- PtSeTe (11-20) surface in P-3m1, no. 164, 3.9 Å thick film: DFT (PBE) calculated E_gap 0.30 eV
- NiAs2 in Fm-3m, no. 225, wavelength: 633, thickness: 10: DFT (PBEsol) CIELAB chroma C*_ab 10, flat-surface absorptance averaged over the solar spectrum 33 %, daylight transmittance at a film thickness of 10 nm 12 %, hyperbolic window width ΔE 0.00 eV, polarization-dependent reflectance difference (633 nm) 0 points, mean absorption cross section per unit volume of a small sphere in water at wavelengths from 400 to 700 nm 11.8 μm² per μm³
- BaS·8H2O in Amm2, no. 38: r2SCAN+rVV10 calculated minimum direct band gap 4.12 eV
- AlB2-type VB2: DFT (r2SCAN) ρ_ab (phonon-limited, 300 K) 9.308 uOhm cm, phonon-limited resistivity along the c axis at 300 K 6.518 uOhm cm, EPC constant λ 0.319, electron MFP at 300 K 9.428 nm; vs experiment: resistivity 16 μΩ cm, resistivity 13 μΩ cm (295 K, handbook value)
- CdZn2TeO6 in R3: DFT (r2SCAN) mean atomic volume 11.3 Å³/atom
- zinc-blende CuI: DFT (PBE) electron effective mass 0.15 mₑ; vs experiment: electron mass 0.33 m_e (from emission band temperature shift, exciton-electron collision emission)
- BaBrO2(ClO2) in Cm, no. 8, non-spin-polarized: DFT (r2SCAN) ρ_calc 4.20 g/cm^3, cohesive energy 3.16 eV per atom
- Ag3FeO4 in C2/m, no. 12: r2SCAN+U ρ_calc 7.17 g/cm^3
- CaF2-type PtGa2: DFT (PBEsol) N(E) within ~0.2 eV of E_F 0.381 states/eV per atom, Fermi-surface average of v_F 10.54 10⁵ m/s, G_H 22.69 GPa, Young's modulus (Voigt–Reuss–Hill average) 64.37 GPa, elastic tensor component C11 152.0 GPa, elastic tensor component C12 120.5 GPa
- AuTeI in P21/c, no. 14: vdW-DF-cx magnetic moment 0.00 μB/atom
- half-Heusler ErAuSn: DFT (r2SCAN) E_f -0.96 eV per atom
- beta-GaSe, 2D sheet, 2-layer slab: r2SCAN+D3(BJ) cleaving energy 0.26 J m⁻²
- AgVCl6 in Fddd, no. 70: r2SCAN+rVV10 ρ_calc 3.25 g/cm^3, decomposition energy (negative if stable) 20 meV/atom, cohesive energy 3.11 eV per atom
- cubic Mg2Si, +3% uniaxial deformation along [001]: DFT (PBEsol) (remark: doubtful: the gap is so narrow that the bands may be crossed or inverted) calculated E_gap 0.04 eV; vs experiment: unstrained Mg2Si (antifluorite, Fm-3m): band gap 0.77 eV (0 K, indirect)
- zinc-blende BeS: GW (G₀W₀@PBE) calculated E_gap 4.40 eV; vs experiment: band gap 5.5 eV
- Fe4Co3Ni in R-3m, no. 166: DFT (r2SCAN) max. atomic moment 3.10 μB, J_s 2.35 T, absolute value of the spin polarization at E_F 74 %, energy of the lowest non-ferromagnetic order relative to the ferromagnetic state 79 meV per magnetic atom